Crystal & Space group & System & Functional & Mean atomic volume [Å3/atom] & experiment \\
\hline
Fe5Pt4Pd & Pmmm & P = 4 GPa & SevenNet-0 (machine-learned potential) & 14 & - \\
CaZnF4 & P21/c & - & r2SCAN meta-GGA & 12 & CaZnF4 (I41/a): volume 13.00 Å³/atom (diffraction) \\
Mg2NiNb2O8 & C2/c & - & r2SCAN meta-GGA & 11 & - \\
Sc2TaNbO8 & P-1 & - & r2SCAN meta-GGA & 12 & - \\
LaTiGe & I4/mmm & - & r2SCAN meta-GGA & 24 & - \\
C16H6CoN10 & P2_1/c & - & r2SCAN+rVV10 & 12 & - \\
A15 Ti3Ir & Pm-3n & under biaxial strain of +3.6% in the (001) plane & MS-PBEl & 16 & unstrained Ti3Ir (Pm-3n): volume 15.64 Å³/atom (diffraction) \\
NbMoN & P4/nmm & - & r2SCAN meta-GGA & 12 & - \\